First-principles data

1. theta-MnN (space group I4/mmm, tetragonal), +3% [110] uniaxial strain, lateral dimensions fixed: r2SCAN electronic DOS in a window of about ±0.4 eV centered on the Fermi energy 0.297 states/eV per atom, ω_max(Γ) of the simulation cell 554.5 cm⁻¹, largest local spin magnetic moment μ_spin 3.505 Bohr magnetons, energy difference ΔE with respect to the unstrained lattice 7.059 meV/atom, stress along the uniaxial loading direction (positive for tension) 7.942 GPa [experiment: unstrained MnN (θ, tetragonally distorted rocksalt, I4/mmm): ordered moment = 3.3 μB (for Mn, 298 K, neutron powder diffraction)]
2. La6YTe8 (space group Fm-3m, cubic): r2SCAN+rVV10 wavelength of the dip in reflectivity 560 nm, minimum reflectance of the dip 13 %
3. Cu2(SO4)3 (space group R-3, rhombohedral): r2SCAN calculated min. direct gap 0.78 eV
4. Sc2HfIr2 (space group P-3m1, trigonal): r2SCAN Bader volume averaged over Sc sites 11.6 Å³, Bader volume averaged over Hf sites 14.4 Å³, Bader volume averaged over Ir sites 30.4 Å³
5. Ba2CaB2S6 (space group C2/m): r2SCAN maximum phonon frequency 888 cm⁻¹, maximum ωLO(Γ) 888 cm⁻¹, phonon band centre 267 cm⁻¹, θD (from mean phonon frequency) 512 K, max. phononic bandgap width 331 cm⁻¹, zero-point energy 49.6 meV/atom
6. B20-type MnGe: r2SCAN E_f -0.07 eV per atom
7. NdPdGa (space group Pnma, orthorhombic): r2SCAN resistivity ρa at room temperature 67 micro-ohm cm, electrical resistivity along the b axis at room temperature 60 micro-ohm cm, resistivity ρc at room temperature 96 micro-ohm cm
8. Zn3GaB6PO12 (space group R3m, rhombohedral): r2SCAN Kurtz–Perry effective second-harmonic generation coefficient dKP 0.65 pm/V, max. d_SHG (all polarizations parallel) 0.99 pm/V, Miller's delta 0.042 pm/V
9. Hf2Mn3Ge4 (space group Fmmm, orthorhombic): r2SCAN μ_0M_s 0.50 T, spin polarization at EF 23 %
10. TaZnAl (space group Amm2, orthorhombic): r2SCAN CIE 1976 lightness 78, CIELAB a* 0.00, CIELAB b* 2, metric chroma C*ab 2
11. TmOs2Si2 (space group I4/mmm, tetragonal): r2SCAN worst-axis resistivity scaling figure of merit ρ0 × λ 13.6 ×10⁻¹⁶ Ω m²
12. film of I-42m NiSi3P4(102) on Fm-3m HfO2(110): r2SCAN+rVV10 W_sep 1.80 J m⁻², shortest interatomic distance across the interface 1.66 Å, interfacial dipole 3.00 eV
13. LaSbTe (space group P4/nmm): r2SCAN+rVV10 magnitude of the Sb quadrupole coupling constant 617 MHz, frequency of the uppermost Sb NQR line 185 MHz
14. ScCo3Si2 (space group P6/mmm): r2SCAN ωp 4.15 eV, Fermi-surface rms average of vF 4.73 ×10⁵ m/s, product of resistivity and mean free path 14.9 ×10⁻¹⁶ Ω m², lowest plasma frequency ωp 2.52 eV, largest principal plasma frequency 6.25 eV, ρλ product along the best axis 7.16 ×10⁻¹⁶ Ω m²
15. Ca6Au5 (space group Immm, orthorhombic): r2SCAN K0 47 GPa
16. SrCl2·2H2O (space group C2/c): r2SCAN+rVV10 V/N 13.1 Å3/atom [experiment: volume = 13.23 Å³/atom (2 K, diffraction)]